We ran B3LYP on YScAlN3 [P3m1] and found that its theoretical minimum direct band gap is 3.116 eV.
When InAlN2 [R3m] is calculated with DFT (LDA), the theoretical minimum direct band gap is 0.981 eV. In the lab, Al0.5In0.5N (alloy, wurtzite, P63mc) shows an optical gap of 2.56 eV (film, sputtered on sapphire, degenerate n-type 10^20-10^21 cm-3, Burstein-Moss shifted).
We ran DFT (LDA) on a 2D form of GeSb2Te4 (bilayer, one layer rotated by 180°, Te directly above Te) (remark: doubtful: the gap is so narrow that the bands may be crossed or inverted) and found that its theoretical minimum direct band gap is 0.215 eV.
We ran GLLB-SC on In2AlN3 [P-3m1] (uniaxial strain ∥ [0001]: -2.4%) and found that its theoretical minimum direct band gap is 2.360 eV.
We ran HSE06@PBE on NaCl (keeping the AgCl lattice) and found that its theoretical minimum direct band gap is 6.850 eV. As measured, unstrained NaCl (Fm-3m) has a band gap of 9.0 eV (approximate, optical absorption).
When Mg3GaAlO6 [R3m] (uniaxial strain ∥ [0001]: +1%) is calculated with DFT-r2SCAN, the theoretical minimum direct band gap is 3.808 eV.
We ran GW (G0W0@PBE) on CdTe (biaxially strained by +3.6% in the (001) plane) and found that its theoretical minimum direct band gap is 1.160 eV. Experiment gives unstrained CdTe (sphalerite, F-43m) a band gap of 1.5 eV (at Γ).
We ran DFT (LDA) on ZrO2 [P42/nmc] (+2% uniaxial strain along [110]) and found that its theoretical minimum direct band gap is 3.823 eV. Experimentally, ZrO2 (tetragonal, P42/nmc) has a smallest direct gap of 5.87 eV (film, nanostructure, 5 nm layers in Al2O3 nanolaminate, Al2O3 absorption subtracted, optical transmission and reflection).
We ran DFT (LDA) on Tl3VSe4 [I-43m] and found that its theoretical minimum direct band gap is 1.561 eV.
We ran PBE0@PBE on AlN (at 6 GPa) and found that its theoretical minimum direct band gap is 6.446 eV. Experimentally, AlN (P63mc) at ambient pressure has a band gap of 5.9 eV.
We ran HSE06@PBE on SnGeTe2 [R-3m] and found that its theoretical minimum direct band gap is 0.499 eV.
We ran GW (G0W0@PBE) on cubic CaTiO3 [Pm-3m] (biaxially strained by -1% in the (001) plane) and found that its theoretical minimum direct band gap is 3.799 eV. Experimentally, unstrained CaTiO3 (orthorhombic perovskite, Pnma) has a smallest direct gap of 3.5 eV (Gamma-Gamma, approximate).
We ran PBEsol+D3(BJ) on a 2D form of Sb4Se3S3 [P2/m] (1 monolayer) and found that its theoretical minimum direct band gap is 0.849 eV. When Sb4Se3S3 (alloy, Pnma) is measured, the band gap is 1.33 eV (nanostructure, optical absorption).
We ran DFT-PBEsol on SiGe2N4 [Pm] and found that its theoretical minimum direct band gap is 2.735 eV.
When TiO2 [P3_221] is calculated with DFT-HSE06, the theoretical minimum direct band gap is 4.956 eV. In experiments on TiO2 (anatase, I41/amd), the smallest direct gap is 3.98 eV (experiment quoted from earlier work).
We ran HSE06@PBE on InAlP2 [P3m1] (biaxially strained by +0.8% in the (0001) plane) and found that its theoretical minimum direct band gap is 2.352 eV. As measured, Al0.5In0.5P (alloy, F-43m) has a smallest direct gap of 2.69 eV (film, 5 K).